The element palladium has an electron affinity of 0.56 eV. Tables give the electron affinity of silver as 1.30 eV.